Simulation summary

Task: estimate the r2SCAN and r2SCAN+rVV10 result for trigonal SrCd2Sb2 in P-3m1.
Answer: highest longitudinal-optic (LO) polar mode frequency 164 1/cm

Task: estimate the r²SCAN result for orthorhombic Sc4Co3Pt in Pmmm.
Answer: real part of the dielectric function at 633 nm 5.0 and imaginary dielectric function ε_2(633 nm) 18

Task: estimate the GGA-PBEsol result for tetragonal ZrTiCu4In2 in P4/mmm.
Answer: bulk modulus B_0 135 GPa

Task: estimate the r²SCAN result for Cu2CoS3 in Pmmn (+0.5% uniaxial strain along [001]).
Answer: cell length a 3.734 Å, b 11.20 Å, length of lattice vector c 5.138 Å, crystallographic density D_x 4.363 g/cc, mean nearest-neighbour distance 2.148 Å and smallest first-neighbour distance of copper 2.231 Å

Task: estimate the r²SCAN result for tetragonal Y5CuAg4 in P4/mmm.
Answer: main component V_zz of the EFG tensor at Cu 0.54 ×10²¹ V/m², quadrupole asymmetry parameter for copper 0.00, absolute value of eQV_zz/h at the copper nucleus 2.89 MHz and highest-frequency Cu NQR line 1.45 MHz

Task: estimate the r²SCAN result for MnP-type MoAs in Pnma.
Answer: C11 254 GPa, C12 117 GPa, C13 161 GPa, C22 247 GPa, C23 125 GPa and C33 330 GPa

Q: What does r2SCAN+rVV10 give for tetragonal LiBa2Ag3Sb4 in P-4m2?
A: The R(450 nm) is 40 %, the R(550 nm) is 33 %, the R(633 nm) is 31 % and the R(650 nm) is 29 %.

Task: estimate the r²SCAN result for the tetragonal LaRuGe(001) surface in P4/nmm (outermost layer La, subsurface Ge).
Answer: direction-averaged surface stress (tensile positive) 0.5 N/m

Q: What does HSE give for Li2TlSbCl6 in R-3?
A: The calculated band gap E_g is 3.55 eV.

Task: estimate the r²SCAN result for orthorhombic Y4AuSe3 in Cmmm.
Answer: real part of the dielectric function at 633 nm 1.5 and imaginary dielectric function ε_2(633 nm) 8.1

Q: What does derived from AMSET without the carriers' screening of phonons (r2SCAN's bands fitted to HSE06's, with spin-orbit coupling), and from the phonons' Boltzmann equation (r2SCAN+rVV10) give for MgZn2Se3 in Cmc21 (temperature: 300)?
A: The peak n-type ZT at 600 K with the lattice thermal conductivity scaled from 300 K is 0.0424.

Q: What does r²SCAN give for tetragonal NaAg4F5 in I4/m?
A: The shear modulus μ is 14.1 GPa, the elastic modulus (E) is 39.6 GPa, the Poisson's coefficient ν is 0.40, the crystallographic density D_x is 6.66 g/cc, the bulk modulus is 63.3 GPa and the A^U is 1.6.

Task: estimate the r²SCAN result for the triclinic CaZrGeO5(10-2) surface in P-1 (outermost layer O, subsurface O and O).
Answer: E − E_VBM of occupied surface states 0.71 eV and direction-averaged surface stress (tensile positive) 0.7 N/m

Task: estimate the r²SCAN result for tetragonal Ni7SnSb2 in I4/mmm.
Answer: avg. Bader charge (Ni) -0.14 e, avg. Bader charge (Sn) 0.55 e and avg. Bader charge (Sb) 0.21 e

Q: What does r2SCAN+rVV10 give for C10H14O3Se in P-1?
A: The a-axis hole effective mass is 2.8 m_0.

Q: What does HSE give for orthorhombic C2H8Br2Si2 in Pbca?
A: The calculated direct band gap is 6.00 eV and the calculated fundamental gap including spin–orbit effects is 5.95 eV.

Q: What does r2SCAN+rVV10 give for the orthorhombic Hf2Sn(210) surface in Pnma?
A: The surface energy is 1.76 J m⁻².

Task: estimate the r2SCAN+rVV10 result for monoclinic Ta2NiS6 in C2/m.
Answer: net magnetic moment μ 0.00 μB/atom

Q: What does r2SCAN+rVV10 give for monoclinic PuO2(OH)2 in C2/m?
A: The distance to the convex hull is 21 meV atom⁻¹, the crystal binding energy relative to isolated atoms is 4.82 eV per atom, the crystallographic density D_x is 6.66 g/cc and the heat of formation with spin-orbit effects included is -2.039 eV per atom.

Q: What does r2SCAN+rVV10 give for rhombohedral Sr2IrZn in R3m?
A: The unscreened Drude plasma energy is 3.80 eV, the lowest-energy plasmon is 5.57 eV, the localised surface plasmon Q factor (−ε_1/ε_2) for 633 nm light is 0.30, the solar energy absorption of an opaque layer is 47 %, the T_vis of a 10 nm film is 38 % and the energy width ΔE of the hyperbolic window is 0.00 eV.

Task: estimate the HSE result for a neutral Sr vacancy (site 2 of 2) in Sr2AuAl in R3m (52-atom cell, from the pure elements) (remark: doubtful: it includes the strain energy of another functional's geometry).
Answer: defect formation energy 1.93 eV

Q: What does r2SCAN+U give for CaLa3Fe4O12 in Pm?
A: The O 2p PDOS per atom integrated over occupied states is 5.0 and the occupied O 2p band center relative to the Fermi level is -2.83 eV.

Q: What does r2SCAN+rVV10 give for trigonal Pb2TeBr2 in P-3m1?
A: The m*_DOS (electrons) is 0.67 m_0, the effective density of states in the conduction band at room temperature is 1.4e+19 per cm³, the E_CB2 − E_CB1 is 0.72 eV, the hole effective mass m_p* is 0.92 m_0, the valence-band density-of-states effective mass is 0.90 m_0 and the effective density of states in the valence band at room temperature is 2.1e+19 per cm³.

Task: estimate the r²SCAN result for tetragonal CrRh5Pd2 in I4/mmm.
Answer: mean atomic volume 13.9 A^3/atom

Task: estimate the r²SCAN result for SrZrTeO6 in P312 (at 600 K).
Answer: median free path ℓ of the phonons that carry heat 11 nm, median group speed of heat-conducting phonon modes 2.5 km/s and thermal-conductivity-weighted median phonon lifetime 4.4 ps

Task: estimate the r2SCAN with HSE06 band edges result for a native Ca interstitial in alpha-CaAlF5 (remark: further charges may be stable).
Answer: number of unpaired spins in charge state +2 0.00, number of unpaired spins in charge state +1 1 and number of unpaired spins in charge state 0 0.00

Measurements on RbTbS2 (R-3m) find a volume of 27.48 Å³/atom (293 K, diffraction).
Task: estimate the r²SCAN result for RbTbS2 in R-3m.
Answer: mean atomic volume 27.6 A^3/atom

Task: estimate the r2SCAN+rVV10 result for monoclinic NH4CH2NS2 in Cc.
Answer: closest H–N contact distance 1.01 Å, closest C–N contact distance 1.33 Å and closest C–S contact distance 1.71 Å

Q: What does a learned potential give for amorphous Ge36Si9Te28.6Se26.4?
A: The dens. is 4.670 g/cc, the atomic density (N) is 32.693 atoms/nm³ and the MCN is 2.956.

Q: What does r2SCAN + spin-orbit coupling give for positive charge carriers (holes) in monoclinic InTa3O9 in P21/m?
A: The S (600 K, doping 1e+18 cm⁻³) is 807 uV/K, the S (600 K, doping 1e+19 cm⁻³) is 608 uV/K, the S (600 K, doping 1e+20 cm⁻³) is 410 uV/K and the S (600 K, doping 1e+21 cm⁻³) is 216 uV/K.

Q: What does r2SCAN+rVV10 give for monoclinic C12H12FeN10O2 in P21/c?
A: The main component V_zz of the EFG tensor at Fe is 8.16 ×10²¹ V/m², the quadrupole asymmetry parameter for iron is 0.38, the main component V_zz of the EFG tensor at O is -11.9 ×10²¹ V/m², the quadrupole asymmetry parameter for oxygen is 0.59, the absolute value of eQV_zz/h at the oxygen nucleus is 7.38 MHz and the highest-frequency O NQR line is 2.09 MHz.

Q: What does r²SCAN give for rhombohedral InHf3F15 in R-3c?
A: The distance to the convex hull is 0.0 meV atom⁻¹, the crystal binding energy relative to isolated atoms is 5.64 eV per atom, the crystallographic density D_x is 6.67 g/cc and the heat of formation with spin-orbit effects included is -3.811 eV per atom.